First-principles data

* cubic TiN (100) on tetragonal ZnGeP₂ (110): r2SCAN+rVV10 shortest nearest-neighbour distance across the interface 2.62 Å, interface dipole Δ -2.40 eV
* ThTe2I2 (C2/m): r2SCAN+rVV10 elastic constant C46 -0.4 GPa
* rhombohedral LaPd₂Al (R3̄m, no. 166): PBEsol cell volume per atom 20.2 Å³ per atom
* cubic Ce₂Ni₂₁B₆ (Fm3̄m, no. 225): r2SCAN Drude plasma frequency 2.63 eV, rms band velocity at the Fermi level 1.84 ×10⁵ m/s, λ × ρ_0 14.9 ×10⁻¹⁶ Ω m²
* O₀.₅₇₁₄In₀.₁₄₂₉Ga₀.₁₄₂₉Zn₀.₁₄₂₉ glass, Au dopant on an In site (Au_In): HSE06 (remark: this method missed its lab check; a learned potential made the glass; only 2 of 6 sites gave a value) trap level σ over sites (vertical transition 0 → +1, energies from E_v) 0.25 eV, trap level σ over sites (vertical transition 0 → -1, energies from E_v) 0.02 eV
* orthorhombic Fr₃AuI₆ (Immm, no. 71): r2SCAN+rVV10 nearest-neighbour Au–I distance 2.66 Å, nearest-neighbour Fr–I distance 3.82 Å
* monoclinic Mg₂TaN₃ (C2/c, no. 15): HISS+SOC calculated smallest direct gap 3.981 eV
* cubic Mg₂Ge: OFR2 E_form -0.32 eV per atom; vs observed: formation enthalpy = -115 kJ/mol (CaF2 type (C1), 298 K)
* cubic PoO₂ (Fm3̄m, no. 225), +3% biaxial strain in the (001) plane: PBEsol lowest zone-center optical phonon frequency (negative if imaginary) 30.71 cm^-1
* monoclinic AgZr₂TeO₈ (C2/m, no. 12): r2SCAN elastic constant C11 415 GPa, elastic constant C12 22.2 GPa, elastic constant C13 134 GPa, elastic constant C22 352 GPa, elastic constant C23 150 GPa, elastic constant C33 355 GPa
* hexagonal Mo₂Ga₂C (P6₃/mmc, no. 194): anisotropic Eliashberg theory in r2SCAN anisotropic Eliashberg Tc with the r2SCAN functional (incl. SOC correction, if any) 0.0 K
* hexagonal Cr₃SiTe₃ (P6₃/m, no. 176): r2SCAN max. atomic moment 3.02 μB, volume magnetization μ_0M 0.00 T, abs((N_↑ − N_↓)/(N_↑ + N_↓)) at E_F 0.00 %, energy gain of the FM state over the most stable alternative spin configuration -46 meV per magnetic atom
* hexagonal AuCoS₂ (P6₃/mmc, no. 194): r2SCAN lowest zone-center optical phonon frequency (negative if imaginary) 42.77 cm^-1
* rock-salt InP (Fm-3m): PBEsol cell volume per atom 20.3 Å³ per atom; vs observed: InP (F-43m): volume = 25.27 Å³/atom (diffraction)
* orthorhombic Ru₂PdGa₃ (Cmmm, no. 65): r2SCAN mean Bader charge on ruthenium atoms -0.60 e, mean Bader charge on palladium atoms -0.55 e, mean Bader charge on gallium atoms 0.58 e
* BaZr5O11 (P21/c): r2SCANh ε_s 18.8
* monoclinic Ba₂Si₃O₈ (P2₁/c, no. 14), K dopant on a Ba site (K_Ba), site 4e at 0.08 0.23 0.11: HSE06 (remark: further charges may be stable) (0/1-) acceptor level above the valence band 0.95 eV, (0/1-) acceptor level below the conduction band 5.35 eV
* cubic InNb₄S₈ (F4̄3m, no. 216): r2SCAN orbital-resolved DOS at E_F for In 5s (eV⁻¹ per In atom) 0.007, orbital-resolved DOS at E_F for In 5p (eV⁻¹ per In atom) 0.10, orbital-resolved DOS at E_F for Nb 4d (eV⁻¹ per Nb atom) 1.44, orbital-resolved DOS at E_F for S 3p (eV⁻¹ per S atom) 0.10
* monoclinic LiSeAsS (Cm, no. 8), (010) surface plane, 5.3 Å film: HSEsol surface IP 5.66 eV
* BaSrO2 (R-3m): r2SCAN first-order pressure coefficient of the electronic gap -21.9 meV/GPa, calculated band gap volume deformation potential 1.82 eV, calculated direct-gap volume deformation potential a_V 1.82 eV, inverse volume compressibility 83.4 GPa
* orthorhombic KV₄O₁₀ (Cmcm, no. 63): r2SCAN+U imaginary part of the dielectric constant due to interband transitions at 3 eV 0.79, imaginary part of the dielectric constant due to interband transitions at 5 eV 4.9
* cubic (NH₄)₂NaInF₆ (Fm3̄m, no. 225), p-type carriers: r2SCAN with spin–orbit coupling (remark: The holes are so heavy that they may hop rather than move in bands, which the calculation assumes) thermopower at 900 K for a doping level of 1e+18 cm⁻³ 957 uV/K, thermopower at 900 K for a doping level of 1e+19 cm⁻³ 759 uV/K, thermopower at 900 K for a doping level of 1e+20 cm⁻³ 560 uV/K, thermopower at 900 K for a doping level of 1e+21 cm⁻³ 362 uV/K
* rhombohedral CaGe(BO₃)₂ (R3̄, no. 148), F dopant on an O site (F_O), in the growth that favours it most: r2SCAN with HSE06 band edges formation energy with the Fermi level at midgap 1.28 eV
* tetragonal VMn₂Ni₉ (P4/mmm, no. 123): r2SCAN vanadium electric field gradient (V_zz) 0.29 ×10²¹ V/m², quadrupole asymmetry parameter for vanadium 0.00, magnitude of C_Q(V) 0.371 MHz, maximum vanadium nuclear quadrupole resonance (NQR) frequency 0.079 MHz, manganese electric field gradient (V_zz) 0.17 ×10²¹ V/m², quadrupole asymmetry parameter for manganese 0.00